Calculated properties

Ti2CN4 [P-3m1, #164] | DFT-r2SCAN | lowest q = 0 optical phonon frequency ν_opt (minus sign if imaginary): 170.9 cm^-1 | average linear thermal expansion coefficient at room temperature: 7.308 ppm/°C | basal-plane linear expansion coefficient α⊥ at room temperature: 8.643 ppm/°C | linear thermal expansivity along c at room temperature: 4.638 ppm/°C | average Grüneisen parameter at room temperature: 1.549 | molar heat capacity at constant pressure and 300 K: 116.20 J/(mol K)
arsenopyrite (iron arsenic sulfide) (FeAsS), external pressure of 3 GPa | DFT-PBEsol | lowest q = 0 optical phonon frequency ν_opt (minus sign if imaginary): 144.4 cm^-1 | average linear thermal expansion coefficient at room temperature: 6.498 ppm/°C | average Grüneisen parameter at room temperature: 1.367 | molar heat capacity at constant pressure and 300 K: 63.18 J/(mol K) | entropy (298.15 K): 59.61 J/(mol K) [lab value: FeAsS (P21/c) at ambient pressure: linear thermal expansion coefficient = 10.3 10⁻⁶/K (300 to 673 K, in situ synchrotron X-ray diffraction), standard entropy = 68.49 J/(mol K) (298.15 K, integrated low-temperature calorimetric heat capacity); FeAsS (arsenopyrite, P21/c) at ambient pressure: heat capacity = 70.17 J/(mol K) (273 to 373 K, mean over 0-100 C)]